Calculated properties

Calculations on NpO₂Cl₂ (Pnma, no. 62) with r2SCAN shifted to the HSE06 gap yield a theoretical blueshift of the absorption onset from the bandgap of 0.03 eV, a direct optical absorption onset E_onset at 10 μm⁻¹ of 3.14 eV, a direct-transition absorption coefficient α(589 nm) of 0.00 per μm and a photovoltaic efficiency limit of a 0.5 μm film from direct optical transitions of 5.5 %.
Calculations on MgMoNi2C (P4/mmm) with PBEsol yield a lowest optical phonon frequency at Γ (imaginary shown as negative) of 118.9 cm^-1.
Calculations on CrPt₃ (I4/mmm, no. 139) (moments aligned ↑↑↓↓) with PBEsol yield an electronic density of states near the Fermi level (within about 0.4 eV) of 1.074 states/eV per atom, a highest spin moment of any atom of 2.261 Bohr magnetons and a total energy with respect to the solution started from parallel spins of -37.76 meV per Cr atom. Experiment gives CrPt3 (Pm-3m) an ordered moment of 2.88 μB (for Cr, polarized neutron diffraction).
Calculations on TiTaAl (Pnma, no. 62) with r2SCAN yield a density of states at the Fermi energy including spin-orbit interaction of 0.67 per eV per atom and a cohesive energy E_c including the spin-orbit interaction of 5.54 eV atom⁻¹.